Calculated properties

FePd₈Zn₂ in Immm; DFT-r2SCAN; heat of formation -0.3 eV atom⁻¹
MgBe₂SeS₂ in Cc; DFT-PBEsol; heat of formation -1.1 eV atom⁻¹
Li₃Er₃SnS₈ in R3̄m; DFT-r2SCAN; heat of formation -1.8 eV atom⁻¹
Cu₃VSeS₃ in R3m; AM05; heat of formation -0.6 eV atom⁻¹
Ni12Zn4C3 in Im-3m; DFT-r2SCAN; heat of formation -0.1 eV atom⁻¹
La₃MgN in P4/mmm; DFT (LDA); heat of formation -0.7 eV atom⁻¹
NbW₂Ir₃ in P4/mmm; DFT-r2SCAN; heat of formation -0.4 eV atom⁻¹
ordered Sr₀.₅Ca₁.₅Ge in Pmc2₁; DFT-r2SCAN; heat of formation -0.7 eV atom⁻¹
SrMnRhP₂ in I4̄m2; DFT-PBEsol; heat of formation -0.9 eV atom⁻¹
In2Te3 in P21/m; revTPSS (remark: doubtful: it includes the strain energy of another functional's geometry); heat of formation -0.3 eV atom⁻¹; vs measured: In2Te3 (F-43m): formation enthalpy -0.408 eV/atom (298 K)
AuNi₂Sn₂ in Pmma; DFT-r2SCAN; heat of formation -0.2 eV atom⁻¹
MgNb₂C in R3m; r2SCAN+rVV10; heat of formation -0.4 eV atom⁻¹
Ca₄Nb₂O₉ in P3̄c1; DFT-r2SCAN; heat of formation -3.2 eV atom⁻¹
La3Ta2N6 in I4/mmm; DFT-r2SCAN; heat of formation -1.6 eV atom⁻¹
SrTiV₂O₈ in C2/m; DFT-r2SCAN; heat of formation -3.0 eV atom⁻¹
Sr2AsI in R-3m; r2SCAN+rVV10; heat of formation -1.7 eV atom⁻¹
ordered Al₀.₅Ga₀.₅N in Cmmm; DFT (LDA); heat of formation -1.2 eV atom⁻¹
Zr₂MoRh in Fm3̄m; DFT-r2SCAN; heat of formation -0.4 eV atom⁻¹
Ag₃CuAl₄ in Pmmm; DFT-HSE06 (remark: doubtful: it includes the strain energy of another functional's geometry); heat of formation 0.0 eV atom⁻¹
tetragonal zirconium trialuminide; DFT-r2SCAN; heat of formation -0.5 eV atom⁻¹; vs measured: formation enthalpy -206.4 kJ/mol (D023 tetragonal (tI16), 298 K, solution calorimetry in liquid Al)
SbAsSe₃ in Pnma; r2SCAN+rVV10; heat of formation -0.2 eV atom⁻¹
HfZrOs2Sb2 in P-4m2; DFT-r2SCAN; heat of formation -0.4 eV atom⁻¹
BaBe(AsO4)F in Cc; DFT-r2SCAN; heat of formation -2.7 eV atom⁻¹
SrLaPtAu in Amm2; DFT-r2SCAN; heat of formation -1.0 eV atom⁻¹
Sc₂PtZn in P4/mmm; DFT-r2SCAN; heat of formation -0.9 eV atom⁻¹
V3AgCu in I4mm; DFT (LDA); heat of formation 0.1 eV atom⁻¹
Pd₂Pt₈Cu in C2/m; DFT-r2SCAN; heat of formation 0.0 eV atom⁻¹
La₆SiAs₂S₃ in C2/m; r2SCAN+rVV10; heat of formation -2.0 eV atom⁻¹
Ba2Mg2Sb2O in I4/mmm; DFT-PBEsol; heat of formation -1.4 eV atom⁻¹
Ti₃Mo₃Al₂ in Pmm2; DFT-PBEsol; heat of formation -0.2 eV atom⁻¹
SrTi₂Nb₂O₆ in P4/mmm; DFT-HSE06; heat of formation -2.7 eV atom⁻¹
Ba₃AcMn₂O₈ in Amm2; r2SCAN+U; heat of formation -2.8 eV atom⁻¹